Calculated properties

formula  symmetry  system  method  remark  result  measured
SrCu2O3 (strontium copper oxide)  Cmmm  at 15 GPa  PBEsol  -  volume strain εV -12.44 %  -
MnRh4AuGa2 intermetallic  P4/mmm  -  r2SCAN  -  slope of ln(magnetic moment) vs. ln(volume) 0.47; bulk modulus 200 GPa  -
SnGeS3  P21/c  S on Sn's site, in the growth that favours it most  r2SCAN+rVV10 with HSE06 band edges  further charges may be stable  defect formation enthalpy with the Fermi energy at midgap 1.99 eV  -
MgPt9Sb2 (magnesium platinum antimonide)  P4/mmm  -  r2SCAN  -  elastic tensor component C11 269 GPa; elastic tensor component C12 179 GPa; elastic tensor component C13 178 GPa; elastic tensor component C33 245 GPa; elastic tensor component C44 62.9 GPa; elastic tensor component C66 69.4 GPa  -
NbZnI4  C2/m  on the lattice of NbCdI4  r2SCAN+D3(BJ)  -  lowest zone-center optical phonon frequency (negative if imaginary) 51.11 cm-1  -
NiCr7O12 (nickel chromium oxide)  R3c  -  r2SCAN+U  -  formation enthalpy -2.19 eV atom⁻¹  -
Mg3Pd7P4  C2/m  -  r2SCAN  -  density of electronic states at εF 0.42 per eV per atom  -
AsCa2Ge3Pd4  P-4m2  -  r2SCAN  -  average volume per atom 19.0 Å3/atom  -
La6PSb2Se3  C2/m  -  r2SCAN+rVV10  -  ρλ product along the least favorable axis 35.5 ×10⁻¹⁶ Ω m²  -
Ba2Pd6GaAl intermetallic  R-3m  -  r2SCAN  -  localized surface plasmon resonance quality factor −ε1/ε2 at 633 nm 0.12; αs (opaque sample) 42 %; visible light transmittance of a 10 nm film 28 %; hyperbolic window width 0.00 eV; average imaginary part of the interband relative permittivity (800–2500 nm) 43  -
LiSrAs (lithium strontium arsenide)  P-6m2  -  PET-OMat-S (machine-learned potential)  doubtful  directionally averaged lattice thermal conductivity κL at 300 K 3.105 W m-1 K-1; lattice contribution to the thermal conductivity normal to the c axis at 300 K 3.104 W m-1 K-1; phonon thermal conductivity along the c-axis at 300 K 3.106 W m-1 K-1; isotopically pure lattice thermal conductivity κ_pure at 300 K, averaged over x, y and z 3.119 W m-1 K-1  -
Ba3Ge6N4O9  P3  -  r2SCAN  -  D_calc 5.07 g/cm3; E_compound − E_competing phases 1 meV atom⁻¹; cohesive energy (E_coh) 5.13 eV atom⁻¹  -
LiMn2N3 (lithium manganese nitride)  Cmc21  -  PBEsol+DMFT at 600 K, paramagnetic  -  maximum root-mean-square z component of the instantaneous local moment in DMFT 2.61 μ_B; maximum single-axis long-lived local moment of the paramagnetic phase from DMFT 1.90 μ_B; paramagnetic DMFT band gap 0.0 eV  -
F4O2PuTl2  C2/m  -  r2SCAN shifted to the HSE06 gap  -  absorption threshold for vertical transitions at α = 1 μm⁻¹ 3.84 eV; calculated absorption onset energy minus bandgap 0.69 eV; absorption threshold for vertical transitions at α = 10 μm⁻¹ 5.07 eV; 589 nm absorption coefficient due to k-conserving transitions 0.00 per μm; maximum theoretical PV efficiency for a 0.5-micrometer-thick absorber (direct absorption only) 0.5 %  -
Au3ScO6 (gold scandium oxide)  P-1  Au-on-Sc antisite defect (Au_Sc), in equilibrium with the phases into which the crystal would decompose  r2SCAN with HSE06 band edges  -  defect formation energy at the valence band maximum (q = 0) 1.38 eV; defect formation energy at the valence band maximum (q = -1) 2.94 eV; defect formation energy at the valence band maximum (q = -2) 4.82 eV  -
sylvanite AgAuTe4  -  -  r2SCAN+rVV10  -  PDOS(EF) of silver 4d orbitals per eV per atom of Ag 0.013; PDOS(EF) of gold 5d orbitals per eV per atom of Au 0.016; PDOS(EF) of tellurium 5s orbitals per eV per atom of Te 0.002; PDOS(EF) of tellurium 5p orbitals per eV per atom of Te 0.048  -
cubic antiperovskite BrORb3  -  -  HSE06  -  calculated minimum direct band gap 1.61 eV; calculated band gap in the presence of spin-orbit coupling 1.60 eV  -
YFe2C2 (yttrium iron carbide)  I4/mmm  on the lattice of LaFe2C2  PBEsol  -  mean density of states in a window of roughly ±0.2 eV centred on EF 0.667 states/eV per atom; Hill-averaged shear modulus GH 61.57 GPa; Young's modulus (Voigt–Reuss–Hill average) 155.6 GPa; c11 252.9 GPa; c12 52.84 GPa; c13 56.90 GPa  -
BaRhCu2  R3m  -  r2SCAN  -  ε″ (interband, 0.5 eV) 20; ε″ (interband, 0.75 eV) 19; ε″ (interband, 1 eV) 18; ε″ (interband, 1.25 eV) 15; ε″ (interband, 1.5 eV) 13; ε″ (interband, 2 eV) 17  -
hexagonal Ti2AlC(0001)/cubic InP(110) interface, coincidence cell 3  -  -  r2SCAN+rVV10  this method failed a lab check: work of separation  interface separation energy 3.02 J m-2  -
Ca2Pd9Bi intermetallic  P4/mmm  -  r2SCAN  -  color coordinate L* 79; CIELAB a* -1; b* value 0.00; chroma in the CIE L*a*b* colour space 1  -
Zn2ScAsO6  C2/c  -  r2SCAN  -  magnitude of the Sc quadrupole coupling constant 27.8 MHz; Sc NQR frequency ν_NQR (highest line) 5.95 MHz; principal EFG component Vzz at the As site -4.45 ×10²¹ V/m²; asymmetry parameter of the electric field gradient at As 0.86; magnitude of the As quadrupole coupling constant 33.4 MHz; As NQR frequency ν_NQR (highest line) 18.7 MHz  -
La5Si3 (lanthanum silicide)  P63/mcm  -  LDA  -  average volume per atom 27.6 Å3/atom  La5Si3 (I4/mcm): volume = 28.05 Å³/atom (diffraction)
B2O6SnZr  R-3  -  r2SCAN  -  formation enthalpy -2.62 eV atom⁻¹  -